Simulation summary

Ca2ZnRhO6 [C2/m] by DFT-r2SCAN → energy separation to the next valence band of the same spin 0.19 eV
LiAcVN3 [Cmcm] by DFT-r2SCAN → formation enthalpy -1.22 eV atom⁻¹
YIn4 [Imma] by DFT-r2SCAN → rigidity modulus 18.4 GPa, Young's modulus 49.7 GPa, Poisson's ratio 0.35, density 7.27 g cm⁻³, bulk modulus under hydrostatic loading 54.5 GPa, universal anisotropy index A^U 1.0
ordered CaIn₂.₅Ga₀.₅ [I4/mmm] by DFT-r2SCAN → hyperbolic bandwidth 0.00 eV, absorptive part ε2 of the interband dielectric function averaged from 800 to 2500 nm 48
4H SiC(10-10) on Pmn21 Cu3AsS4(110) by r2SCAN+rVV10 with HSE06 band edges → valence band lineup (SiC measured from Cu₃AsS₄) -0.66 eV, conduction band lineup (SiC measured from Cu₃AsS₄) 1.51 eV
alpha-N [Pa3̄], uniaxial ε_[110] = -3.6%, ε⊥ = 0 by DD-RSH-CAM → calculated Eg (direct) 14.90 eV [observed: N2 (Pa-3): optical gap = 8.5 eV (film, 6 K, VUV absorption)]
ordered Ba₀.₂₅Sr₀.₅Ca₀.₂₅Ir [Pm], m/n superlattice, m = 1, n = 1 by DFT-PBEsol → formation enthalpy -0.17 eV atom⁻¹
SnBeCu₂Te₄ [I4̄] by a fit to the RPA's screening (on r2SCAN's bands) → range-separation parameter μ 1.18 Å⁻¹
NiPt₂Si [Fmmm] by DFT-r2SCAN → real part of the relative permittivity at 633 nm 0.26, imaginary relative permittivity (2nk) at 633 nm 30
Cd2Mg3SSe4 [R3m] by DFT-HSE06 → calculated band gap 2.35 eV
UPb₂K₃S₆ [C2/m] by r2SCAN+rVV10 → ΔE_hull 0.0 meV atom⁻¹, cohesive energy Ec 4.14 eV atom⁻¹, density 4.88 g cm⁻³, formation energy with SOC -1.322 eV atom⁻¹
TiWN3 [Cmcm] by DFT-r2SCAN → net magnetic moment μ 0.00 μ_B/atom
Ag₈Ge [I4/mmm] by DFT-r2SCAN → average Bader volume per Ag atom 17.2 Å3, average Bader volume per Ge atom 17.8 Å3
ScYO₃ [Ibca], Sc self-interstitial (Scᵢ) by DFT-HSE06 → PL FWHM (300 K, hole capture, initial charge +2) 0.60 eV
BeZn₄O₅ [Cmc2₁] by DFT-HSE06 → formation enthalpy -1.77 eV atom⁻¹
Heusler SnFeRu₂ by DFT-r2SCAN → calculated SOC-corrected band gap 0.00 eV
Al₃Ir₃Zr₂HfMg₃ [Imm2] by DFT (LDA) (remark: doubtful: it includes the strain energy of another functional's geometry) → energy of mixing ΔE_mix (reference states: MgZrIrAl and MgHfIrAl, both in space group F4̄3m) -0.130 meV atom⁻¹
Au₂AgSc₂ [P4/mbm] by DFT-r2SCAN → 3d orbital population per Sc atom (occupied states) 1.9, DOS-weighted average of E − EF over occupied Sc 3d states -2.32 eV, 4d orbital population per Ag atom (occupied states) 9.8, DOS-weighted average of E − EF over occupied Ag 4d states -4.60 eV, 5d orbital population per Au atom (occupied states) 9.6, DOS-weighted average of E − EF over occupied Au 5d states -5.35 eV
F-43m GaSb(110) on Pnma La2TiO5(001) by r2SCAN+rVV10 → work per unit area to separate the interface into two free surfaces 0.776 J/m², shortest distance across the interface 1.85 Å, interface dipole Δ 1.50 eV
GaCoFeMn [Pmmm] by r2SCAN+SOC → magnetic anisotropy constant K 1.81 MJ/m³, magnetocrystalline anisotropy energy 0.19 meV per magnetic atom, dimensionless magnetic hardness (κ) 0.87, upper bound on (BH)_max 598 kJ/m³, magnetization due to electron spin 1.73 T [observed: GaCoFeMn (F-43m): saturation moment per atom = 0.8025 μB (5 K, SQUID magnetometry)]
LaMoO4F [C2/m] by DFT-r2SCAN → effective mass of holes at an angle of 2° to [101] 12 m_e, effective mass of holes at an angle of 17° to [101̄] 24 m_e
GaEr₃S₆ [Cmc2₁] by DFT-r2SCAN → stiffness matrix element C11 151 GPa, stiffness matrix element C12 38.5 GPa, stiffness matrix element C13 45.1 GPa, stiffness matrix element C22 123 GPa, stiffness matrix element C23 36.1 GPa, stiffness matrix element C33 150 GPa
SrN₆ [Fddd], holes by HSE06+SOC (remark: The holes are so heavy that they may hop rather than move in bands, which the calculation assumes) → (S²σ/τ)_max at T = 300 K 18 ×10¹⁰ W/(m K² s), (S²σ/τ)_max at T = 600 K 25 ×10¹⁰ W/(m K² s), (S²σ/τ)_max at T = 900 K 29 ×10¹⁰ W/(m K² s)
Zn₂CaSrAs₃ [P1̄], neutral Zn on the Ca site (Zn_Ca), vs. pure elements, 28 atoms/cell by DFT-r2SCAN → ΔEf 3.38 eV